Calculated properties

crystal; space group; case; theory; remark; result; measured
rhombohedral GeSb2Se4; R-3m; -; DFT (LDA); -; cell volume per atom 24 Å³ per atom; -
orthorhombic Pt2Ru; Immm; -; DFT-r2SCAN; -; "⟨V_Bader⟩(Ru) 13.2 Å³; ⟨V_Bader⟩(Pt) 15.5 Å³"; -
Ba3Pu4O12; Im-3; -; DFT-r2SCAN; -; "electron effective mass for density of states calculations 25 m0; 300 K effective density of conduction-band states N_C 3.1e+21 cm⁻³; E(next same-spin CB) − E(lowest CB) 0.30 eV; hole effective mass 27 m0; hole density-of-states effective mass 16 m0; N_V (300 K) 1.6e+21 cm⁻³"; -
triclinic C3H11ClNOP; P-1; -; r2SCAN+rVV10 shifted to the HSE06 gap; -; "absorption threshold for vertical transitions at α = 1 μm⁻¹ 6.70 eV; calculated absorption onset energy minus bandgap 0.10 eV; absorption threshold for vertical transitions at α = 10 μm⁻¹ 7.25 eV; absorption coefficient at 589 nm from direct transitions 0.00 per μm; maximum theoretical PV efficiency for a 0.5-micrometer-thick absorber (direct absorption only) 0.0 %"; -
triclinic Rb2Ni(H2P2O7)2·2H2O; P-1; at 300 K; r2SCAN+U; -; phonon frequency at which cumulative κ_lat reaches 50% of the total 39 cm⁻¹; -
Sb2Te3(0001) on an InP(111)B substrate; -; -; r2SCAN+rVV10; -; "work of separation 0.43 J/m^2; shortest interfacial contact distance 3.16 Å; interface dipole -0.45 eV"; -
orthorhombic PtBa2H6; Cmce; -; DFT-r2SCAN; -; "rms vibrational amplitude of Ba in the a direction at 298 K 0.108 Å; r.m.s. amplitude of vibration of barium parallel to the b axis at 298 K 0.104 Å; rms vibrational amplitude of barium in the c direction at 298 K 0.104 Å; rms vibrational amplitude of Pt in the a direction at 298 K 0.113 Å; r.m.s. amplitude of vibration of platinum parallel to the b axis at 298 K 0.116 Å; rms vibrational amplitude of platinum in the c direction at 298 K 0.116 Å"; -
tetragonal GaCoMg; I4mm; on the lattice of MgRuGa; DFT-PBEsol; -; minimum optical phonon frequency ω_min at the Γ point (imaginary modes negative) 156.6 cm⁻¹; -
tetragonal Au3Rh3Sc2; P4mm; -; DFT-r2SCAN; -; "modulus of rigidity 68 GPa; Young's modulus (Y) 180 GPa"; -
tetragonal FeMnK2Cl6; I4/m; -; r2SCAN+U; -; μ_0M_s 0.047 T; -
tetragonal PdNiFe; I4mm; -; r2SCAN+SOC; -; "Ni orbital moment for magnetization along the c axis 0.049 Bohr magnetons; m_orb(Ni) for M ∥ a 0.053 Bohr magnetons"; -
Ag(111) on Cu2O(111) (cuprite structure); -; -; r2SCAN+rVV10 with HSE06 band edges; -; n-type barrier height 0.95 eV; -
tetragonal GaNi4Mg3; I4/mmm; -; DFT-r2SCAN; -; "V_zz at the Ni nucleus 0.21 ×10²¹ V/m²; η of the EFG at Ni 0.12; modulus of the nickel nuclear quadrupole coupling e²Qq/h 0.836 MHz; position of the highest-frequency peak in the nickel NQR spectrum 0.419 MHz; V_zz at the Ga nucleus 0.68 ×10²¹ V/m²; η of the EFG at Ga 0.00"; -
rhombohedral ordered GaAs0.2Sb0.8; R3m; -; DFT-PBEsol; "metallic, and in good metals electrons carry most of the heat; the lattice part leaves out scattering by electrons, so may be too high"; "minimum optical phonon frequency ω_min at the Γ point (imaginary modes negative) 33.39 cm⁻¹; average lattice thermal conductivity at 300 K 18.13 W m-1 K-1; lattice thermal conductivity κ_⊥ (normal to c) at 300 K 19.01 W m-1 K-1; Tr(κ_L)/3 at 300 K with zero isotopic mass variance 18.47 W m-1 K-1"; -
cubic BiRu6La12; Im-3; -; DFT-r2SCAN; -; cell volume per atom 29 Å³ per atom; -
orthorhombic CdPt2Ca2; Immm; -; DFT-r2SCAN; -; calculated band-gap energy (incl. SOC) 0.00 eV; -
rhombohedral ZnAu6Ba; R-3m; -; DFT-r2SCAN; -; K_0 85 GPa; -
LiAcO2; Cmcm; -; DFT-r2SCAN; -; "hole effective mass along the c axis 0.78 m0; hole effective mass along the a axis 1.3 m0; b-axis hole mass m_h,b 1.5 m0"; -
monoclinic InBiS2; C2/c; -; r2SCAN+rVV10; -; "L* value 62; a* 7; CIELAB b* 1; C* (CIELAB color) 7"; -
rhombohedral FeBiO3; -; -; PBEsol+U; -; "optical dielectric constant 8.37; ε_ionic 36.4; RI 2.89; refractive index anisotropy (Δn) 0.187; sub-gap reflectivity R 0.236; α_e 10.5 Å³ per formula unit"; "size of the birefringence 0.34 (at 550 nm, optically negative, 297 K, retardation measured on an oblique cut); FeBiO3 (R3c): refractive index 2.91 (at 1550 nm, 298 K, polycrystalline film, graded-index model, spectroscopic ellipsometry)"
hexagonal In2Ag3Ca; P6/mmm; -; DFT-r2SCAN; -; K_0 66 GPa; -
tetragonal Pd4ScCa3; P4/mmm; -; DFT-r2SCAN; -; "Im ε_inter at ħω = 0.5 eV 47; Im ε_inter at ħω = 0.75 eV 55; Im ε_inter at ħω = 1 eV 45; Im ε_inter at ħω = 1.25 eV 28; Im ε_inter at ħω = 1.5 eV 14; Im ε_inter at ħω = 2 eV 7.2"; -
monoclinic TaMg2N3; C2/c; -; DFT-r2SCAN; -; magnetic moment per atom 0.0 μB/atom; -
hexagonal FeMn3N3; P6_3/mmc; -; DFT-r2SCAN; -; "distance between the nearest iron and nitrogen atoms 1.89 Å; distance between the nearest manganese and nitrogen atoms 1.97 Å"; -
monoclinic Pt5Ni5W2; C2/m; -; DFT-r2SCAN; -; cell volume per atom 13 Å³ per atom; -
monoclinic SnAg4Pd; C2/m; -; DFT-r2SCAN; -; K_0 107 GPa; -
orthorhombic Pd5CoFe2; Pbam; -; DFT-r2SCAN; -; "m(Fe) 3.45 Bohr magnetons; m(Co) 2.13 Bohr magnetons"; -
Mg5CdO6; C2/m; interstitial O; DFT-HSE06; -; "(-/0) defect level above the top of the valence band 3.53 eV; (-/0) defect level below the bottom of the conduction band 1.02 eV; (2-/-) defect level above the top of the valence band 3.70 eV; (2-/-) defect level below the bottom of the conduction band 0.85 eV"; -
monoclinic ordered CuGaTe1.5Se0.5; C2; -; r2SCAN+rVV10; -; "modulus of rigidity 29 GPa; Young's modulus (Y) 75 GPa"; -
monoclinic Rh2PdTe6; C2/m; -; r2SCAN+rVV10; -; K_0 81 GPa; -
Y4Ge3Si; Pmm2; -; DFT-r2SCAN; -; DOS at the Fermi level 0.44 per eV per atom; -
tetragonal Ir6FeMg; P4/mmm; -; DFT-r2SCAN; -; "Bader partial charge averaged over Mg sites 1.65 e; Bader partial charge averaged over Fe sites 0.93 e; Bader partial charge averaged over Ir sites -0.43 e"; -